Computed values

L12 YPt3 (Pm-3m)
functional: DFT (PBEsol)
elastic stiffness constant C44: 106.9 GPa
Poisson's ratio (Voigt–Reuss–Hill average): 0.309
longitudinal sound velocity v_l (polycrystalline): 4.328 km s⁻¹
transverse sound velocity v_t of the polycrystalline aggregate: 2.277 km s⁻¹
Debye characteristic temperature from elastic data: 296.4 K

TiHfCN (P4/mmm, tetragonal)
functional: PET-OMat-S (machine-learned potential)
elastic stiffness constant C44: 155.1 GPa
Poisson's ratio (Voigt–Reuss–Hill average): 0.214
longitudinal sound velocity v_l (polycrystalline): 7.098 km s⁻¹
transverse sound velocity v_t of the polycrystalline aggregate: 4.282 km s⁻¹
Debye characteristic temperature from elastic data: 632.7 K
observed: TiHfCN (alloy, Fm-3m): Poisson's ratio = 0.21 (sound velocity)

TaMo3N4 (P-6m2)
functional: MACE-MPA-0 (machine-learned potential)
elastic stiffness constant C44: 160.7 GPa
Poisson's ratio (Voigt–Reuss–Hill average): 0.299
longitudinal sound velocity v_l (polycrystalline): 7.733 km s⁻¹
transverse sound velocity v_t of the polycrystalline aggregate: 4.137 km s⁻¹
Debye characteristic temperature from elastic data: 632.5 K

ScYAl2N4 (R3m, rhombohedral)
functional: PET-OMat-S (machine-learned potential)
elastic stiffness constant C44: 125.4 GPa
Poisson's ratio (Voigt–Reuss–Hill average): 0.237
longitudinal sound velocity v_l (polycrystalline): 8.767 km s⁻¹
transverse sound velocity v_t of the polycrystalline aggregate: 5.150 km s⁻¹
Debye characteristic temperature from elastic data: 769.9 K

MgHgSe2 (P-4m2, tetragonal)
functional: PET-MAD-S 1.6 (machine-learned potential)
elastic stiffness constant C44: 22.78 GPa
Poisson's ratio (Voigt–Reuss–Hill average): 0.349
longitudinal sound velocity v_l (polycrystalline): 3.439 km s⁻¹
transverse sound velocity v_t of the polycrystalline aggregate: 1.656 km s⁻¹
Debye characteristic temperature from elastic data: 182.5 K

RuCuTi2 (P4/mmm)
functional: PET-OMAD-S (machine-learned potential)
elastic stiffness constant C44: 72.13 GPa
Poisson's ratio (Voigt–Reuss–Hill average): 0.321
longitudinal sound velocity v_l (polycrystalline): 5.679 km s⁻¹
transverse sound velocity v_t of the polycrystalline aggregate: 2.917 km s⁻¹
Debye characteristic temperature from elastic data: 402.8 K

CaMgGe2O6 (R-3, rhombohedral)
functional: PET-OMAD-S (machine-learned potential)
elastic stiffness constant C44: 37.11 GPa
Poisson's ratio (Voigt–Reuss–Hill average): 0.254
longitudinal sound velocity v_l (polycrystalline): 6.932 km s⁻¹
transverse sound velocity v_t of the polycrystalline aggregate: 3.979 km s⁻¹
Debye characteristic temperature from elastic data: 570.7 K

TiNi2Al (Fm-3m)
functional: DFT-LDA
elastic stiffness constant C44: 108.4 GPa
Poisson's ratio (Voigt–Reuss–Hill average): 0.333
longitudinal sound velocity v_l (polycrystalline): 6.659 km s⁻¹
transverse sound velocity v_t of the polycrystalline aggregate: 3.330 km s⁻¹
Debye characteristic temperature from elastic data: 485.7 K
observed: Debye temperature = 411 K (calorimetric, low-temperature specific heat)

W2RuAl5 (P4/mmm, tetragonal)
functional: PET-MAD-S 1.6 (machine-learned potential)
elastic stiffness constant C44: 83.33 GPa
Poisson's ratio (Voigt–Reuss–Hill average): 0.292
longitudinal sound velocity v_l (polycrystalline): 5.656 km s⁻¹
transverse sound velocity v_t of the polycrystalline aggregate: 3.064 km s⁻¹
Debye characteristic temperature from elastic data: 414.8 K

L12 Pt3In
functional: DFT (PBE)
elastic stiffness constant C44: 80.84 GPa
Poisson's ratio (Voigt–Reuss–Hill average): 0.355
longitudinal sound velocity v_l (polycrystalline): 3.986 km s⁻¹
transverse sound velocity v_t of the polycrystalline aggregate: 1.892 km s⁻¹
Debye characteristic temperature from elastic data: 248.6 K
observed: Debye temperature = 272 K (Cu3Au type, calorimetric, extrapolated to 0 K)

Sn3Se2Te (P-3m1)
functional: PET-OMAD-S (machine-learned potential)
elastic stiffness constant C44: 42.65 GPa
Poisson's ratio (Voigt–Reuss–Hill average): 0.286
longitudinal sound velocity v_l (polycrystalline): 3.473 km s⁻¹
transverse sound velocity v_t of the polycrystalline aggregate: 1.900 km s⁻¹
Debye characteristic temperature from elastic data: 208.2 K

rock-salt CaS (Fm-3m)
functional: DFT (PBEsol)
elastic stiffness constant C44: 33.66 GPa
Poisson's ratio (Voigt–Reuss–Hill average): 0.223
longitudinal sound velocity v_l (polycrystalline): 6.632 km s⁻¹
transverse sound velocity v_t of the polycrystalline aggregate: 3.960 km s⁻¹
Debye characteristic temperature from elastic data: 462.8 K

Nb2W2CN (P4mm, tetragonal)
functional: PET-MAD-S 1.6 (machine-learned potential)
elastic stiffness constant C44: 125.6 GPa
Poisson's ratio (Voigt–Reuss–Hill average): 0.280
longitudinal sound velocity v_l (polycrystalline): 5.978 km s⁻¹
transverse sound velocity v_t of the polycrystalline aggregate: 3.304 km s⁻¹
Debye characteristic temperature from elastic data: 468.9 K

TaMoN2 (P-6m2, hexagonal)
functional: PET-OMat-S (machine-learned potential)
elastic stiffness constant C44: 162.0 GPa
Poisson's ratio (Voigt–Reuss–Hill average): 0.278
longitudinal sound velocity v_l (polycrystalline): 7.068 km s⁻¹
transverse sound velocity v_t of the polycrystalline aggregate: 3.918 km s⁻¹
Debye characteristic temperature from elastic data: 592.3 K

RuRhNiAl3 (P4mm, tetragonal)
functional: PET-OMAD-S (machine-learned potential)
elastic stiffness constant C44: 109.3 GPa
Poisson's ratio (Voigt–Reuss–Hill average): 0.267
longitudinal sound velocity v_l (polycrystalline): 6.500 km s⁻¹
transverse sound velocity v_t of the polycrystalline aggregate: 3.666 km s⁻¹
Debye characteristic temperature from elastic data: 520.6 K

Ir2Sb (Fm-3m, cubic)
functional: DFT (PBE)
elastic stiffness constant C44: 57.52 GPa
polarization-averaged intraband plasma energy: 6.601 eV
directionally averaged resistivity–mean free path product: 10.78 10⁻¹⁶ Ω m²
Poisson's ratio (Voigt–Reuss–Hill average): 0.357
longitudinal sound velocity v_l (polycrystalline): 4.330 km s⁻¹
transverse sound velocity v_t of the polycrystalline aggregate: 2.042 km s⁻¹

AgCuSn2 (P-3m1, trigonal)
functional: MACE-MPA-0 (machine-learned potential)
elastic stiffness constant C44: 23.14 GPa
Poisson's ratio (Voigt–Reuss–Hill average): 0.356
longitudinal sound velocity v_l (polycrystalline): 3.216 km s⁻¹
transverse sound velocity v_t of the polycrystalline aggregate: 1.522 km s⁻¹
Debye characteristic temperature from elastic data: 182.7 K

zinc-blende ZnO
functional: DFT (PBEsol)
elastic stiffness constant C44: 62.92 GPa
Poisson's ratio (Voigt–Reuss–Hill average): 0.379
longitudinal sound velocity v_l (polycrystalline): 5.886 km s⁻¹
transverse sound velocity v_t of the polycrystalline aggregate: 2.602 km s⁻¹
Debye characteristic temperature from elastic data: 384.2 K
observed: ZnO (P63mc): longitudinal speed of sound = 6350 m/s, transverse speed of sound = 2945 m/s (single crystal, thickness shear mode); ZnO (wurtzite, P63mc): Poisson's ratio = 0.353 (Voigt average from measured single-crystal stiffnesses), Debye temperature = 415.8 K (single crystal, 293 K, from elastic constants, ultrasonic pulse)

B2NP (P3m1)
functional: PET-OMAD-S (machine-learned potential)
elastic stiffness constant C44: 160.3 GPa
Poisson's ratio (Voigt–Reuss–Hill average): 0.197
calculated Vickers hardness (empirical relation): 24.77 GPa
longitudinal sound velocity v_l (polycrystalline): 11.68 km s⁻¹
transverse sound velocity v_t of the polycrystalline aggregate: 7.175 km s⁻¹
Debye characteristic temperature from elastic data: 1147 K

NaCl-type AgCl
functional: DFT (PBEsol)
elastic stiffness constant C44: 4.64 GPa
Poisson's ratio (Voigt–Reuss–Hill average): 0.434
longitudinal sound velocity v_l (polycrystalline): 3.381 km s⁻¹
transverse sound velocity v_t of the polycrystalline aggregate: 1.153 km s⁻¹
Debye characteristic temperature from elastic data: 143.2 K
observed: C44 = 6.25 GPa (single crystal, 293 K, ultrasonic), Poisson's ratio = 0.4 (face centered cubic), longitudinal speed of sound = 3.132 km/s (rock salt, 293 K, Hill average of single-crystal constants, ultrasonic pulse), transverse speed of sound = 1.206 km/s (rock salt, 300 K, Hill average of single-crystal constants, ultrasonic pulse), Debye temperature = 180 K (calorimetric, Debye fit near T = 0.3 theta)

Au2PtSnO4 (P-3m1, trigonal)
functional: MACE-MPA-0 (machine-learned potential)
elastic stiffness constant C44: 13.98 GPa
Poisson's ratio (Voigt–Reuss–Hill average): 0.426
longitudinal sound velocity v_l (polycrystalline): 3.462 km s⁻¹
transverse sound velocity v_t of the polycrystalline aggregate: 1.246 km s⁻¹
Debye characteristic temperature from elastic data: 169.8 K

defect chalcopyrite CdGa2S4 (I-4, tetragonal), at p = 1.5 GPa
functional: PET-OMAD-S (machine-learned potential)
elastic stiffness constant C44: 35.03 GPa
Poisson's ratio (Voigt–Reuss–Hill average): 0.285
longitudinal sound velocity v_l (polycrystalline): 4.279 km s⁻¹
transverse sound velocity v_t of the polycrystalline aggregate: 2.345 km s⁻¹
Debye characteristic temperature from elastic data: 280.3 K
observed: CdGa2S4 (phase not stated) at ambient pressure: Debye temperature = 394 K (100 K, calorimetric, effective value from heat capacity at the stated temperature)

Cu2TlS2 (I4/mmm, tetragonal)
functional: PET-OMAD-S (machine-learned potential)
elastic stiffness constant C44: 16.50 GPa
Poisson's ratio (Voigt–Reuss–Hill average): 0.324
longitudinal sound velocity v_l (polycrystalline): 3.204 km s⁻¹
transverse sound velocity v_t of the polycrystalline aggregate: 1.634 km s⁻¹
Debye characteristic temperature from elastic data: 206.9 K

Ga4As3Sb (P3m1, trigonal)
functional: PET-OMAD-S (machine-learned potential)
elastic stiffness constant C44: 28.05 GPa
Poisson's ratio (Voigt–Reuss–Hill average): 0.263
calculated Vickers hardness (empirical relation): 4.967 GPa
longitudinal sound velocity v_l (polycrystalline): 4.358 km s⁻¹
transverse sound velocity v_t of the polycrystalline aggregate: 2.471 km s⁻¹
Debye characteristic temperature from elastic data: 283.2 K